Calculated properties

- K2Cd(N3)4 (C2/m): HSE electronic permittivity 2.61, refractive index 1.62, birefringence 0.448, reflectance below the gap 0.056, electronic polarisability 20.0 Å³ per formula unit
- Ga₅As₃Se₃ (Pmm2), point defect Cr(Ga), site 2g at 0 0.34 0.01: r²SCAN+rVV10 with HSE06 band edges zero phonon line (hole capture at charge -1) 0.93 eV, relaxation energy (hole capture at charge -1) 0.16 eV, mean phonon energy (hole capture at charge -1) 22 meV, lower bound on the Huang Rhys factor (hole capture at charge -1) 7.4, classical barrier to nonradiative capture (hole capture at charge -1) 0.89 eV, emission peak if radiative (hole capture at charge -1) 0.76 eV
- Mg3Hg4Se7 (R3m): r²SCAN+SOC (remark: doubtful: it includes the strain energy of another functional's geometry) energy of formation -0.78 eV per atom
- Ru₃Sc₃Ge₂Si (P6̄2m): SevenNet-0 (machine-learned potential) volume 16.1 Å³ per atom
- CrZnSF₅ (P1): r²SCAN+U Curie temperature 1.2 K, mean field temperature 14 K, Curie Weiss temperature -12 K, magnon bandwidth 2.5 meV
- C₂H₄Ba₂F₂O₆S₂ (P2₁/c): r²SCAN+rVV10 and r²SCAN electron Frohlich coupling 5.28, electron polaron binding 189 meV, mean longitudinal polar phonon 33 meV
- BaBe₂B₂O₆ (Fddd): r²SCAN bulk modulus 95 GPa
- geikielite (TiMgO₃) (R3̄), on the r2SCAN+rVV10 structure: r²SCAN electronic permittivity 4.39
- Sc3AsTe3 (P21/m): r²SCAN+rVV10 vibrational free energy (50 K) 27 meV/atom, vibrational free energy (100 K) 22 meV/atom, vibrational free energy (200 K) 1 meV/atom, vibrational free energy (298 K) -32 meV/atom, vibrational free energy (600 K) -176 meV/atom, vibrational free energy (1000 K) -427 meV/atom
- NbAs (I4₁md), dilute limit of Al doping: r²SCAN (remark: it replaces As; with a chemical potential of -1.25 eV for the replaced atom) heat of solution from its element 1.33 eV
- RbMgS₂O₈ (P3̄): HSE sizes of the largest moments within atomic spheres (O) 0.15 μB
- CdS₂H₂ (P1̄): HSE calculated band gap 3.47 eV
- AlN₂H₆I₃ (C2/m): r²SCAN+rVV10 field gradient Vzz (Al) -4.49 ×10²¹ V/m², field gradient's asymmetry (Al) 0.82, quadrupole coupling size (Al) 15.9 MHz, highest NQR line (Al) 4.33 MHz, field gradient Vzz (N) -3.90 ×10²¹ V/m², field gradient's asymmetry (N) 0.05
- FeV₂Ti₈ (C2/m): r²SCAN bulk modulus 106 GPa
- YMg14Mn (P-6m2): r²SCAN site moments (Y) 0.15 μB, site moments (Mn) 4.38 μB
- Hg₂Zn₂O₂(SO₄)₂·H₂O (Pbcm): r²SCAN volume 11.8 Å³ per atom [observed: volume 11.77 Å³/atom (diffraction)]
- Sn₄Rb₂TeCl₈ (I4/m): HSEsol volume 34.1 Å³ per atom
- SbF₃ (C2/m): r²SCAN+rVV10 shifted to the HSE06 gap onset of direct absorption at 1 per μm 6.07 eV, calculated onset above band gap 0.66 eV, onset of direct absorption at 10 per μm 6.48 eV, direct absorption at 589 nm 0.00 per μm, efficiency of an ideal solar cell 0.5 μm thick by direct absorption 0.0 %
- GdCuSe₂O₆Cl (P1̄): r²SCAN shifted to the HSE06 gap refractive index at 589 nm (at 29° from b) 1.82, refractive index at 589 nm (at 30° from a) 1.92, refractive index at 589 nm (at 34° from c) 1.98
- Ti₂GeWN₆ (Pc): r²SCAN density 5.85 g/cm³, cohesive energy 5.81 eV/atom, states at Fermi level 0.24 per eV per atom
- Au₂Sr (Imma): r²SCAN mean energy of a set of vacancies 1.01 eV
- Ga₄Zn₃AuY₂ (P4̄m2): r²SCAN mean Bader charge (Y) 1.68 e, mean Bader charge (Au) -1.16 e, mean Bader charge (Zn) -0.32 e, mean Bader charge (Ga) -0.31 e
- AgSiF₅ (C2/c): r²SCAN field gradient Vzz (Ag) -1.26 ×10²¹ V/m², field gradient's asymmetry (Ag) 0.28, field gradient Vzz (Si) 5.88 ×10²¹ V/m², field gradient's asymmetry (Si) 0.03
- Ge-III: r²SCAN elastic Debye temperature 367.3 K [observed: Ge (phase not stated): Debye temperature 367 K (100 K, calorimetric)]